| compound | space group | case | experiment | method | remark | result |
|---|---|---|---|---|---|---|
| TeO3 | R-3c, No. 167 | uniaxially strained by +1.5% along [0001] | unstrained TeO3 (VF3-type rhombohedral (phase I, beta-TeO3), R-3c): band gap = 3.25 eV (powder) | mTASK | - | computed bandgap energy 2.43 eV |
| Ti3Sc3C5 | Cm, No. 8 | - | - | r²SCAN | the magnetic order is undecided | largest atom-resolved magnetic moment 0.06 μB; saturation magnetization 0.08 T; modulus of the electron spin polarization P(EF) 71 % |
| RhCuS2 | R3m, No. 160 | - | - | r²SCAN | - | B/G 2.53; longitudinal elastic wave velocity (vl) 5.56 km/s; transverse sound velocity 2.83 km/s; mean sound velocity vm 3.17 km/s; Debye temperature 373 K; theoretical minimum κL 0.98 W m⁻¹ K⁻¹ |
| InAg2 | Cmcm, No. 63 | +0.75% equibiaxial strain in (001) | - | HISS | - | volume per atom 19.3 Å³/atom |